Calculated properties

formula	symmetry	system	theory	remark	result	measured
trigonal Be3Hg5S7Se	P3m1	-	B3LYP	-	calculated smallest direct gap 0.537 eV	-
AlTi4N3(0001) covered by TiIr3(110)	-	-	r2SCAN+rVV10	-	interfacial work of separation 5.92 J m⁻²; d_min (film–substrate) 2.36 angstrom; contact potential across the interface -0.112 eV	-
Ta3N5(001) covered by MgNb2O6(100), lattice match 2	-	-	r2SCAN+rVV10	-	interfacial work of separation 1.86 J m⁻²; d_min (film–substrate) 2.03 angstrom; interface dipole -1.19 eV	-
trigonal LaMgZn2Ge2	P-3m1	-	DFT-r2SCAN	-	unscreened Drude ħω_p 5.21 eV; minimum Drude plasma frequency over polarization directions 3.36 eV; energy of the lowest plasmon mode 13.87 eV; opaque-surface solar absorptance α_sol 42 %; visible light transmittance of a 10 nm film 23 %; hyperbolic spectral bandwidth Δ(ħω) 0.00 eV	-
K2NaIrF6	Fm-3m	-	DFT-r2SCAN	-	atomisation energy per atom including spin-orbit effects 3.99 eV/atom	-
(NO2)BiF6	Cmmm	-	r2SCAN+rVV10 shifted to the HSE06 gap	-	refractive index n (λ → ∞) 1.59; electronic dielectric constant 2.53; real refractive index (589 nm) 1.61; double refraction at long wavelengths 0.243; birefringence Δn at 589 nm 0.255; reciprocal dispersive power 40	-
tetragonal Mg3AuZn2	P4/mmm	-	DFT-PBEsol	without LO-TO splitting	maximum zone-center phonon frequency (no LO-TO splitting) 267 cm-1	-
tetragonal CeFeGe3	I4mm	-	CHGNet 0.3.0 (machine-learned potential)	-	mean atomic volume 18.2 Å³ per atom	-
La3NSe3	P21/c	-	r2SCAN+rVV10 shifted to the HSE06 gap	-	calculated onset–gap separation (E_onset − E_gap) 0.43 eV; lowest photon energy with direct absorption coefficient α_dir ≥ 10 μm⁻¹ 3.18 eV; linear absorption coefficient (direct transitions, 589 nm) 0.00 per μm; maximum theoretical PV efficiency for a 0.5-micrometer-thick absorber (direct absorption only) 11.3 %	-
orthorhombic YZn3	Pmmn	-	DFT-r2SCAN	-	elastic stiffness C44 48.7 GPa; elastic stiffness C55 56.3 GPa; elastic stiffness C66 50.9 GPa	-
orthorhombic ScRhIrGa	Pmmm	-	DFT-r2SCAN	-	distance between the nearest iridium and gallium atoms 2.68 angstrom; distance between the nearest scandium and rhodium atoms 2.68 angstrom	-
trigonal MnIr2B2	P-3m1	-	DFT-r2SCAN	-	shear modulus 85 GPa; elastic modulus (E) 225 GPa	-
rhombohedral Bi2MgHfO6	R3	hole-type charge carriers	HSE06 + spin-orbit coupling	-	Seebeck coefficient at 600 K and a carrier concentration of 1e+18 cm⁻³ 840 μV/K; Seebeck coefficient at 600 K and a carrier concentration of 1e+19 cm⁻³ 641 μV/K; Seebeck coefficient at 600 K and a carrier concentration of 1e+20 cm⁻³ 443 μV/K; Seebeck coefficient at 600 K and a carrier concentration of 1e+21 cm⁻³ 245 μV/K	-
tetragonal BiOBr	P4/nmm	-	r2SCAN+rVV10	the highest polar mode's	zone-center TO phonon frequency 474 cm-1	-
Cu2Cd0.25Mg0.75SiSe4	Pmn21	randomly substituted solid solution	DFT-HSE06	-	calculated Eg^SOC 1.93 eV; calculated bowing constant of the band gap 0.10 eV	-
BaB2Se6	Cmce	Br on Se's site, site 8f at 0 0.1 0.36, in the growth that favours it most	r2SCAN with HSE06 band edges	further charges may be stable	defect formation energy E^f for a mid-gap Fermi level 1.47 eV	-
monoclinic Y5SeS5	C2/m	-	DFT-r2SCAN	-	average QTAIM charge of Y 1.84 e; average QTAIM charge of Se -1.64 e; average QTAIM charge of S -1.51 e	-
monoclinic CuMgMn3O8	C2/m	-	r2SCAN+U	-	calculated electronic band gap 1.29 eV	-
monoclinic Cu2ZrS3	P21/m	-	r2SCAN+rVV10 shifted to the HSE06 gap	-	principal refractive index at 589 nm (31° from a) 3.06; refractive index nb at 589 nm 3.68; refractive index (589 nm, 38° from c) 3.71	-
orthorhombic Bi3GaO6	Cmc21	-	r2SCAN shifted to the HSE06 gap	-	real part of the refractive index for E ∥ a at 589 nm 2.44; refractive index nb at 589 nm 2.39; refractive index at 589 nm for light polarized along c 2.42	-
tetragonal Ag2AlAsSe4	I-4	-	r2SCAN+rVV10	has imaginary modes	lowest phonon frequency ω_min (imaginary shown as negative) -33 cm-1; maximum phonon wavenumber 362 cm-1; highest zone-center longitudinal optical phonon frequency 352 cm-1	-
monoclinic La2NiAu2	C2/m	-	DFT-r2SCAN	-	unscreened Drude ħω_p 3.20 eV; minimum Drude plasma frequency over polarization directions 2.69 eV; energy of the lowest plasmon mode 11.34 eV; Q_LSP (−ε′/ε″) at 633 nm 0.24; opaque-surface solar absorptance α_sol 40 %; visible light transmittance of a 10 nm film 29 %	-
orthorhombic Ti6PtC4	Cmcm	-	DFT-r2SCAN	-	average interband dielectric loss factor ε″ over the 800–2500 nm band 39	-
interface of PbZr0.25Ge0.75O3 with K0.5Na0.5TaO3 grown on K0.5Na0.5TaO3(001)	-	-	a dielectric-dependent hybrid + spin-orbit coupling	-	valence band offset Ev(PbZr0.25Ge0.75O3) − Ev(K0.5Na0.5TaO3) 0.870 eV; calculated band gap of PbZr0.25Ge0.75O3 3.219 eV; calculated band gap of K0.5Na0.5TaO3 3.946 eV	-
spinel ZnGa2O4	Fd-3m	-	DFT-r2SCAN	-	lowest zone-centre optic mode frequency (negative when imaginary) 133.6 cm-1; average electronic part of the relative permittivity 3.845; static refractive index n(0) averaged over directions 1.961; ne − no 0.000	electronic permittivity = 3.78 (single crystal, infrared ellipsometry), refractive index = 1.948 (spinel, single crystal, at 600 nm, ellipsometry)
Hg2GeSiP4	I-4	-	HSE06 + spin-orbit coupling	-	intrinsic σ/τ at 900 K 0.00071 ×10¹⁸ per Ω m s	-
triclinic BiZrO4	P-1	-	DFT-r2SCAN	-	rms displacement u_rms of Bi along [100] at T = 298 K 0.071 angstrom; square root of the b-axis mean-square displacement of Bi at 298 K 0.074 angstrom; square root of the c-axis mean-square displacement (MSD) of Bi at 298 K 0.071 angstrom; rms displacement u_rms of Zr along [100] at T = 298 K 0.067 angstrom; square root of the b-axis mean-square displacement of Zr at 298 K 0.072 angstrom; square root of the c-axis mean-square displacement (MSD) of Zr at 298 K 0.068 angstrom	-
trigonal Ti10Sb7	P-31m	-	DFT-r2SCAN	-	N(EF) including spin-orbit coupling 0.69 per eV per atom	-
La2OSeF2	P63/m	-	DFT-r2SCAN	-	square root of the c-axis mean-square displacement (MSD) of La at 298 K 0.070 angstrom; r.m.s. amplitude of thermal vibration of La transverse to the c-axis at T = 298 K 0.077 angstrom; square root of the c-axis mean-square displacement (MSD) of O at 298 K 0.082 angstrom; r.m.s. amplitude of thermal vibration of O transverse to the c-axis at T = 298 K 0.086 angstrom; square root of the c-axis mean-square displacement (MSD) of Se at 298 K 0.085 angstrom; r.m.s. amplitude of thermal vibration of Se transverse to the c-axis at T = 298 K 0.090 angstrom	-
monoclinic Na4InSbO6	C2	-	r2SCAN shifted to the HSE06 gap	-	n(589 nm, E ⊥ ab) 1.76; refractive index nb at 589 nm 1.81; real part of the refractive index for E ∥ a at 589 nm 1.81	-
cubic Ta3Pt2N	P4132	-	DFT-r2SCAN	-	plasma frequency ωp 2.17 eV; Fermi velocity vF (rms) 2.13 ×10⁵ m/s; ρλ 24.6 ×10⁻¹⁶ Ω m²	-
cubic HfRuIrGa	F-43m	-	DFT-r2SCAN	-	partial DOS of Hf 5d states at EF per eV and Hf atom 0.017; partial DOS of Ru 4d states at EF per eV and Ru atom 0.096; partial DOS of Ir 5d states at EF per eV and Ir atom 0.065; partial DOS of Ga 4s states at EF per eV and Ga atom 0.00; partial DOS of Ga 4p states at EF per eV and Ga atom 0.008	-